- Mg2Co2Ga (Immm, orthorhombic), using the Mg2Pd2Ga cell parameters: PBEsol+DMFT largest local d moment surviving at long times in the paramagnet 0.660 Bohr magnetons, largest unscreened (instantaneous) d-shell local moment 1.474 Bohr magnetons, quasiparticle mass renormalisation 2.233
- SrGaPO (P63mc, hexagonal): DFT (r2SCAN) highest longitudinal piezoelectric constant e 0.51 C/m², largest longitudinal piezoelectric charge coefficient 5.2 pC/N, largest shear piezoelectric modulus d 12.0 pC/N, abs(d_h) 2.7 pC/N, maximum longitudinal piezoelectric voltage coefficient g_33* 48.5 mV m/N, max. coupling kt² 1.9 %
- FeB (Cmcm, orthorhombic): DFT (r2SCAN) mean atomic volume 8.1 Å³/atom [experiment: FeB (Pnma): volume 8.23 Å³/atom (300 K, diffraction)]
- Cr6RuIr5 (Immm): DFT (r2SCAN) η of the EFG at Ru 0.07
- Ta3V3Ni16Si7 (Fmm2, orthorhombic): DFT (r2SCAN) mean atomic volume 11.7 Å³/atom
- VCrPt2 (Cmmm): DFT (r2SCAN) abs(C_Q) for Cr 2.57 MHz, maximum chromium nuclear quadrupole resonance (NQR) frequency 1.36 MHz
- BaSn3O4 (P-62c, hexagonal): DFT (r2SCAN) mean atomic volume 19.6 Å³/atom
- monoclinic ZrO2, Zr-site Ge adjacent to Zr-site Si: hybrid DFT (HSE06) (remark: a level of Ge_Zr–Si_Zr may be missing) magnetic moment (q = +1) 1 Bohr magnetons, magnetic moment (q = 0) 0 Bohr magnetons, magnetic moment (q = -2) 0 Bohr magnetons
- kappa-Ga2O3: DFT (r2SCAN) electronic contribution to the dielectric constant from r2SCAN 3.88 [experiment: Ga2O3 (C2/m): electronic permittivity 3.72 (square of refractive index)]
- Cr2RhC (R-3m): DFT (r2SCAN) mean atomic volume 11.2 Å³/atom
- La2Ni9Al (Cmmm, orthorhombic): r²SCAN + SOC La orbital moment for magnetization along the c axis -0.002 Bohr magnetons
- U2Co3Si (P63/mmc, hexagonal), biaxially strained by +2.4% in the (0001) plane: DFT (PBEsol) net spin moment 0.14 μB per atom
- KAg2NbSe4 (Ama2, orthorhombic): r²SCAN+rVV10 E above hull 21 meV/atom, cohesive energy per atom 3.84 eV per atom, theoretical density 4.75 g cm⁻³
- cubic BaZrO3 (Pm-3m): r²SCAN+rVV10 mean atomic volume 14.8 Å³/atom [experiment: volume 14.73 Å³/atom (diffraction)]
- Li3TaO4 (Pmn21, orthorhombic): r²SCAN shifted to the HSE06 gap direct optical absorption onset E_onset at 1 μm⁻¹ 7.51 eV, theoretical offset of the absorption onset above the band gap 0.49 eV, direct optical absorption onset E_onset at 10 μm⁻¹ 7.71 eV, direct absorption coefficient at 589 nm 0.00 per μm, η_max of an ideal 0.5 μm thick solar cell (direct transitions only) 0.0 %
- Sc2ZnIn (P4/mmm, tetragonal): DFT (r2SCAN) Fermi-level density of states 0.78 per eV per atom
- GeSb4Se4 (P-3m1, trigonal): r²SCAN+rVV10 ε_1 at 633 nm 21, ε″(633 nm) 39
- PbGe(PO4)2 (C2/c, monoclinic): DFT (r2SCAN) V_zz(P) -2.45 ×10²¹ V/m², η of the EFG at P 0.14
- CaMg8Ga4 (I4/mmm, tetragonal): DFT (r2SCAN) interband part of Im ε(ω) at a photon energy of 0.5 eV 91, interband part of Im ε(ω) at a photon energy of 0.75 eV 57, interband part of Im ε(ω) at a photon energy of 1 eV 53, interband part of Im ε(ω) at a photon energy of 1.25 eV 46, interband part of Im ε(ω) at a photon energy of 1.5 eV 36, interband part of Im ε(ω) at a photon energy of 2 eV 21
- pyrite FeS2: hybrid DFT (HSE06) isotropic shear modulus 139 GPa, Young's modulus (isotropic average) 310 GPa, ν_iso 0.111, elastic stiffness constant C11 368 GPa, elastic stiffness constant C12 15.0 GPa, elastic stiffness constant C13 15.0 GPa [experiment: shear modulus 125.7 GPa (pyrite, 298 K, isotropic average), Young's modulus 299.9 GPa (pyrite), Poisson's ratio 0.137 (pyrite), C11 361 GPa (cubic, single crystal), C12 31 GPa (single crystal, 300 K)]
- Cs4Cd4P2BiSb (P4mm, tetragonal), 2/2 SL: DFT-LDA theoretical E_g 0.00 eV
- Tb4Fe3B6(110) slab (C2/m, monoclinic), terminated by half a layer of B over Tb, Tb, 2 B and Fe: DFT (r2SCAN) B surface-atom displacement along the outward normal, referenced to the slab center -0.14 angstrom
- YMg (P4/nmm, tetragonal): DFT (r2SCAN) Y 4d orbital occupancy per atom 2.3, yttrium 4d band centre (filled states only, Fermi level at zero) -0.89 eV
- BaSr3Si2 (Pmc21, orthorhombic), 600 K: DFT (r2SCAN) size of cubic forces relative to harmonic forces in per cent for classical thermal motion 26, four-phonon share of heat-carrying phonon scattering in per cent 21, coherence contribution to lattice thermal conductivity in percent 30